## La4O4S3 (Amm2)
r2SCAN results
high-frequency dielectric constant: 5.35
lattice contribution to the permittivity ε_latt: 12.5
refr. index: 2.31
double refraction: 0.382
reflectivity below the band gap: 0.157
αel: 31.2 Å³ per formula unit

## orthorhombic SrPdPt2O6 (Cmmm)
HSE06 results
high-frequency dielectric constant: 6.94
refr. index: 2.63
double refraction: 0.176
reflectivity below the band gap: 0.202
αel: 19.5 Å³ per formula unit

## monoclinic Gd5V2O12 (C2)
HSE06 results
high-frequency dielectric constant: 4.35
refr. index: 2.09
double refraction: 0.167
reflectivity below the band gap: 0.124
αel: 31.8 Å³ per formula unit

## A-site-ordered perovskite NdCu3Fe4O12
HSE06 results
high-frequency dielectric constant: 7.64
refr. index: 2.76
double refraction: 0.000
reflectivity below the band gap: 0.220
αel: 33.3 Å³ per formula unit

## CN (Pnnm)
r2SCAN results
high-frequency dielectric constant: 5.05
lattice contribution to the permittivity ε_latt: 1.46
refr. index: 2.25
double refraction: 0.143
reflectivity below the band gap: 0.148
αel: 1.69 Å³ per formula unit
experiment: CN (Pbca): refractive index = 1.462 (film, at 670 nm, 100 K, two-laser interferometry)

## tetragonal Ba3Sn2O7 (I4/mmm)
r2SCANh results
high-frequency dielectric constant: 3.92
lowest optical phonon frequency at Γ: 74 cm^-1
frequency of the highest optical mode at the Γ point (LO–TO splitting included): 701 cm^-1

## orthorhombic Sr2SnSeS3 (Ama2)
r2SCAN and r2SCAN+rVV10 results
high-frequency dielectric constant: 5.00
lattice contribution to the permittivity ε_latt: 5.66
refr. index: 2.24
double refraction: 0.051
reflectivity below the band gap: 0.146
αel: 26.4 Å³ per formula unit

## tetragonal RhNbO4 (I41md)
r2SCAN results
high-frequency dielectric constant: 8.63
lattice contribution to the permittivity ε_latt: 31.7
refr. index: 2.94
double refraction: 0.044
reflectivity below the band gap: 0.242
αel: 11.5 Å³ per formula unit

## LiTaO3 (Cmcm)
HSE06 results
high-frequency dielectric constant: 4.54
refr. index: 2.13
double refraction: 0.033
reflectivity below the band gap: 0.131
αel: 7.00 Å³ per formula unit
experiment: LiTaO3 (R3c): electronic permittivity = 4.497 (single crystal, in the basal plane, 300 K, polarized infrared reflectivity), size of the birefringence = 0.002 (stoichiometric composition); LiTaO3 (trigonal, R3c): refractive index = 2.176 (at 633 nm)

## triclinic BaPd(IO3)4 (P1)
r2SCAN results
high-frequency dielectric constant: 3.88
lattice contribution to the permittivity ε_latt: 4.71
refr. index: 1.97
double refraction: 0.317
reflectivity below the band gap: 0.107
αel: 35.6 Å³ per formula unit

## orthorhombic LaMgON (Pca21)
HSE06 results
high-frequency dielectric constant: 4.93
refr. index: 2.22
double refraction: 0.180
reflectivity below the band gap: 0.143
αel: 8.51 Å³ per formula unit

## monoclinic Pb3Zr2TiO9 (Cm)
r2SCAN results
high-frequency dielectric constant: 5.65
lattice contribution to the permittivity ε_latt: 51.4
refr. index: 2.38
double refraction: 0.108
reflectivity below the band gap: 0.166
αel: 30.7 Å³ per formula unit